Computed values

Cs3LaAc2S6 (space group C2/m)
functional: r2SCAN+rVV10 shifted to the HSE06 gap
refractive index along c* at a wavelength of 589 nm: 2.12
refractive index along the a axis at 589 nm: 2.21
refractive index along the b axis at 589 nm: 2.21

ScAgCaS3 (space group P2_1/m), Li at the Ca position
functional: HSE06
transition level ε(0/1−) measured from the VBM: 0.02 eV
transition level ε(0/1−) measured down from the CBM: 1.54 eV

VSr2O4F (space group P2_1/c)
functional: r2SCAN+rVV10
volume per atom: 14.7 Å³/atom

hexagonal WSi2 (space group P6222)
functional: PBEsol
remark: without LO-TO splitting
ω_max(Γ): 419 1/cm
experiment: WSi2 (I4/mmm): highest zone-centre phonon 450 cm⁻¹ (film, Raman scattering)

Nb2NiO6 (space group C2/m)
functional: PET-OMat-S (machine-learned potential)
lowest Γ-point phonon frequency excluding acoustic modes (imaginary reported as negative): -104.0 1/cm

V2K2O5 (space group C2/m)
functional: r2SCAN+U shifted to the HSE06 gap
refractive index along the b axis at 589 nm: 1.92
refractive index at 589 nm nearly parallel to a*: 1.94
n(589 nm) at 9° from c: 2.00

cubic Li2Se(110) on hexagonal InGaO3(11-20)
functional: r2SCAN+rVV10
W_sep: 1.21 J/m²
shortest distance across the interface: 1.79 Å
interface dipole (ID): 0.07 eV

Zr2PdNaF11 (space group C2/m)
functional: HSE06
calculated E_gap: 4.45 eV

Pu3ThCs2O12 (space group R-3)
functional: r2SCAN+U
E_VBM − E_VBM(opposite spin): 0.71 eV
energy of the other spin channel's band edge above the conduction band minimum: 0.56 eV

VScO4 (space group Cmcm)
functional: HSE06
calculated E_gap: 4.63 eV
experiment: VScO4 (I41/amd): optical gap 3.49 eV (77 K, lowest band of the luminescence excitation spectrum)

In2MnSeS3 (space group P1)
functional: r2SCAN+rVV10
density of states effective mass for electrons: 0.28 mₑ
N_c at 300 K: 3.7e+18 cm⁻³
energy separation to the next conduction band of the same spin: 0.78 eV
effective hole mass: 1.6 mₑ
m*_DOS,h: 2.5 mₑ
effective valence band density of states (300 K): 9.9e+19 cm⁻³

MnZrTe4 (space group P-3m1)
functional: r2SCAN+rVV10
density ρ: 6.301 g/cm3
mean nearest-neighbour (NN) spacing: 2.810 Å
lattice parameter a: 3.956 Å
cell length c: 12.77 Å
mean Zr-site bond distance (CN = 6): 2.902 Å

LaFeC2 (space group P41)
functional: r2SCAN with spin–orbit coupling
magnetic anisotropy constant K: -0.28 MJ/m³
magnetocrystalline anisotropy (MCA): -0.099 meV per magnetic atom

TeO3 (space group C2/m), at a temperature of 600 K
functional: r2SCAN+rVV10
median group speed of heat-carrying modes in the direction of poorest heat conduction: 1.3 km s⁻¹
median phonon lifetime (heat-carrying modes, minimum-κ direction): 18 ps

LuGd7O12 (space group I2_12_12_1)
functional: r2SCAN
E_VBM − E_VBM(opposite spin): 0.06 eV
energy of the other spin channel's band edge above the conduction band minimum: 0.20 eV

RuSbO4 (space group I4_1md), at a temperature of 300 K
functional: r2SCAN
lattice thermal conductivity κ_L: 42 W/m·K
isotopically pure lattice thermal conductivity: 43 W/m·K
lattice thermal conductivity of a polycrystal with 100 nm grains: 20 W/m·K
thermal diffusivity of the lattice: 16 mm²/s
C_V/V: 2.69 MJ/(m³ K)
heat-capacity-weighted anharmonic linewidth-to-frequency ratio in percent: 0.58

Re2Sm3O9 (space group P-1)
functional: r2SCAN
Sm 5d orbital occupancy per atom: 1.1
normalized first moment of the occupied Sm 5d projected density of states about the VBM: -4.95 eV
Re 5d orbital occupancy per atom: 4.5
normalized first moment of the occupied Re 5d projected density of states about the VBM: -5.27 eV
O 2p orbital occupancy per atom: 4.9
normalized first moment of the occupied O 2p projected density of states about the VBM: -4.39 eV

AuGeTe4 (space group C2/m)
functional: r2SCAN+rVV10
Au 5d projected DOS at the Fermi level (states/eV per Au atom): 0.17
Ge 4s projected DOS at the Fermi level (states/eV per Ge atom): 0.14
Ge 4p projected DOS at the Fermi level (states/eV per Ge atom): 0.17
Te 5s projected DOS at the Fermi level (states/eV per Te atom): 0.023
Te 5p projected DOS at the Fermi level (states/eV per Te atom): 0.54

Y6MgIn5 (space group Cmmm), (100) surface, ending in Y6MgIn5 over Y6MgIn5
functional: r2SCAN
vacuum work function: 3.63 eV

PdSrF4 (space group I4/mcm)
functional: r2SCAN
ω_LO,max: 561 1/cm

(01-13)-oriented SnPrNaSe3 surface (space group P3m1)
functional: r2SCAN+rVV10
surface energy per unit area: 0.46 J/m²

LaZn3Ga (space group I4mm)
functional: r2SCAN
density of states at the Fermi level: 0.37 per eV per atom

tetragonal TaMoN(001) on hexagonal BN(0001)
functional: r2SCAN+rVV10
remark: this method failed a lab check: work of separation
W_sep: 0.550 J/m²

Ba2WO3F4 (space group Cc), Cl on O's site, site 4a at 0.06 0.41 0.18
functional: r2SCAN with HSE06 band edges
ZPL energy for hole capture by the 0 charge state: 3.75 eV
reorganization energy for hole capture by the q = 0 defect: 1.09 eV
average phonon energy for hole capture in charge state 0: 83 meV
lower limit of the Huang-Rhys parameter for hole capture at q = 0: 13.2
classical activation barrier to radiationless hole capture at a centre of charge 0: 1.62 eV
peak emission energy E_em for hole capture at charge 0 (if radiative): 2.66 eV

Zn2Co4Fe2C (space group I4/mmm)
functional: r2SCAN
site-resolved magnetic moment (Fe): 2.57 μ_B
site-resolved magnetic moment (Co): 1.31 μ_B
site-resolved magnetic moment (Zn): -0.08 μ_B
site-resolved magnetic moment (C): -0.17 μ_B

calcite-type ScBO3 (space group R-3c), at 600 K
functional: r2SCAN
phonon thermal conductivity along the a axis: 8.8 W/m·K
κ_lat (b axis): 8.8 W/m·K
phonon thermal conductivity parallel to c: 8.0 W/m·K

ScNiLiF6 (space group P4_2nm)
functional: r2SCAN+U
magnetization M: 0.22 μB/atom

AlGaS3 (space group Cc), gap: HSE06, wavelength: 193, period: 100, width: 30, height: 150
functional: an index that was given by hand
remark: with an index that was given by hand
wire-grid polarizer extinction ratio at 193 nm: 57.8 dB
transmittance of the wire-grid polariser at a wavelength of 193 nm: 28 %
refractive index n of the film at 193 nm: 2.22
optical constant k of the film at 193 nm: 1.18

(10-10)-oriented AlNiU surface (space group P-62m), outermost layer U, subsurface Ni
functional: r2SCAN
mean specific surface energy: 1.64 J/m²
average tensile surface stress (τ_11 + τ_22)/2: 1.6 N/m

Sn2IrLi (space group Fm-3m)
functional: r2SCAN
bulk elastic modulus: 116 GPa

In0.08As0.2Te0.26Se0.46 glass
functional: r2SCAN+rVV10
remark: a learned potential made the glass; its conductivities tend to be high
glass-limit thermal conductivity at 300 K from Cahill's formula: 0.26 W/m·K
high-temperature amorphous limit of thermal conductivity (Cahill–Pohl): 0.26 W/m·K
compressional wave velocity: 2.25 km s⁻¹
S-wave velocity: 1.20 km s⁻¹

Cu3Ni2Y2 (space group C2/m)
functional: r2SCAN
elastic stiffness constant C11: 162 GPa
elastic stiffness constant C12: 76.8 GPa
elastic stiffness constant C13: 61.8 GPa
elastic stiffness constant C22: 155 GPa
elastic stiffness constant C23: 102 GPa
elastic stiffness constant C33: 153 GPa